Within r²SCAN, LiOsO$_{4}$ in P2/c, No. 13 is found to have a calculated band gap with spin-orbit coupling of 0.00 eV.
Sr$_{2}$BiZnO$_{5}$ in Cmc2$_{1}$, No. 36 was studied in HSE, where its calculated band gap with spin-orbit coupling equals 0.00 eV.
Within r²SCAN, Th$_{2}$OsAg in P2$_{1}$/m, No. 11 is found to have a calculated band gap with spin-orbit coupling of 0.00 eV.
Within HSE, a disordered solid solution of Pt(Se$_{1-x}$S$_{x}$)$_{2}$ (x = 0.8855) in P$\bar{3}$m1, No. 164 is found to have a calculated band gap with spin-orbit coupling of 1.14 eV and a calculated least direct gap of 1.61 eV.
Within r²SCAN, Tm$_{3}$Ir$_{4}$Ge$_{13}$ in Pm$\bar{3}$n, No. 223 (remark: 4f levels left out) is found to have a calculated band gap with spin-orbit coupling of 0.00 eV.
Within r²SCAN, Hf$_{5}$TaC$_{6}$ in C2/m, No. 12 is found to have a calculated band gap with spin-orbit coupling of 0.00 eV.
Within r²SCAN, Sc$_{3}$IrGa$_{3}$Sn$_{2}$ in P$\bar{6}$2m, No. 189 is found to have a calculated band gap with spin-orbit coupling of 0.00 eV.
MgSnSb in P2$_{1}$/m, No. 11 was studied in HSE, where its calculated band gap with spin-orbit coupling equals 0.00 eV.
zinc telluride (ZnTe) in Cmcm, No. 63 was studied in HSE, where its calculated band gap with spin-orbit coupling equals 0.00 eV. As measured, ZnTe (F-43m) has a band gap of 2.26 eV.
A disordered solid solution of CdTe$_{1-x}$Se$_{x}$ (x = 0.257) in F$\bar{4}$3m, No. 216 was studied in HSE, where its calculated band gap with spin-orbit coupling equals 1.23 eV and its calculated gap bowing equals 0.50 eV.
Within r2SCAN+rVV10, Ti$_{4}$CTe$_{5}$ in C2/m, No. 12 is found to have a calculated band gap with spin-orbit coupling of 0.00 eV.
Within r2SCAN+rVV10, Ba$_{6}$PdPt$_{2}$ in P$\bar{3}$1m, No. 162 is found to have a calculated band gap with spin-orbit coupling of 0.00 eV.
Y3Au2Sn4 in C2/m was studied in r²SCAN, where its calculated band gap with spin-orbit coupling equals 0.00 eV.
Li$_{4}$RhAgSn$_{2}$ in P$\bar{4}$m2, No. 115 was studied in r²SCAN, where its calculated band gap with spin-orbit coupling equals 0.00 eV.
Bi$_{3}$AsSe$_{2}$ in C2/c, No. 15 was studied in HSE, where its calculated band gap with spin-orbit coupling equals 0.00 eV.
U2N2Se in P-3m1 was studied in r²SCAN, where its calculated band gap with spin-orbit coupling equals 0.00 eV.
Within r²SCAN, Sc3RuIn3Sn2 in P-62m is found to have a calculated band gap with spin-orbit coupling of 0.00 eV.
Zr$_{2}$CrPt$_{9}$ in P4/mmm, No. 123 was studied in r²SCAN, where its calculated band gap with spin-orbit coupling equals 0.00 eV.
Within r²SCAN, Hf$_{3}$Zr$_{3}$CrBi$_{2}$ in P$\bar{6}$2m, No. 189 is found to have a calculated band gap with spin-orbit coupling of 0.00 eV.
Within HSE, a disordered solid solution of Cu$_{2}$ZnSi$_{0.333}$Ge$_{0.667}$Te$_{4}$ in I$\bar{4}$2m, No. 121 is found to have a calculated band gap with spin-orbit coupling of 0.42 eV, a calculated least direct gap of 0.69 eV and a calculated gap bowing of 0.21 eV.
Ni2Te2BrCl in Pmm2 was studied in r2SCAN+rVV10, where its calculated band gap with spin-orbit coupling equals 0.00 eV.
Within HSE, a disordered solid solution of Hf$_{x}$Ti$_{1-x}$O$_{2}$ (x = 0.625) in P2$_{1}$/c, No. 14 is found to have a calculated band gap with spin-orbit coupling of 4.28 eV.
Hf$_{2}$Pd$_{9}$Sb in P4/mmm, No. 123 was studied in r²SCAN, where its calculated band gap with spin-orbit coupling equals 0.00 eV.
Within r²SCAN, Na$_{4}$Pu$_{3}$VS$_{8}$ in R$\bar{3}$m, No. 166 is found to have a calculated band gap with spin-orbit coupling of 0.00 eV.